CaF2-type PtAl<sub>2</sub>, (110) in-plane biaxial strain of +1.5% / PBEsol / volume 17.3 Å^3/atom [expt.: unstrained PtAl2 (Fm-3m): volume = 17.20 Å³/atom (diffraction)]
NaFeO<sub>2</sub> (sodium iron oxide) in Fd-3m / r2SCAN+U / volume 10.4 Å^3/atom [expt.: NaFeO2 (Pna21): volume = 13.60 Å³/atom (diffraction)]
KNa2AsS4 in I-42m / HSEsol / volume 25.4 Å^3/atom
ScSbTe3, sheet, two layers, turned 180°, Te over a deeper Te / HSE06 (remark: doubtful: the step to a band edge, which was taken from another method's bands, may not hold here) / VBM depth below vacuum 3.62 eV
UAu<sub>2</sub>Bi<sub>6</sub> intermetallic in R-3m / r2SCAN / site magnetic moment (max.) 2.55 Bohr magnetons / saturation magnetization 0.00 T / absolute value of the spin polarization at E<sub>F</sub> 0.0 % / energy gain of the FM state over the most stable alternative spin configuration -21 meV per magnetic atom
RbHfF<sub>5</sub> (rubidium hafnium fluoride) in Pnma / r2SCAN / net magnetic moment μ 0.00 μ_B/atom
MgZnSe2 in P3m1 / GW (G0W0 from PBE) / calculated band gap E<sub>g</sub> 2.82 eV
NiSe<sub>4</sub>S<sub>2</sub>Br<sub>2</sub> in P-1 / r2SCAN+rVV10 / net magnetic moment μ 0.00 μ_B/atom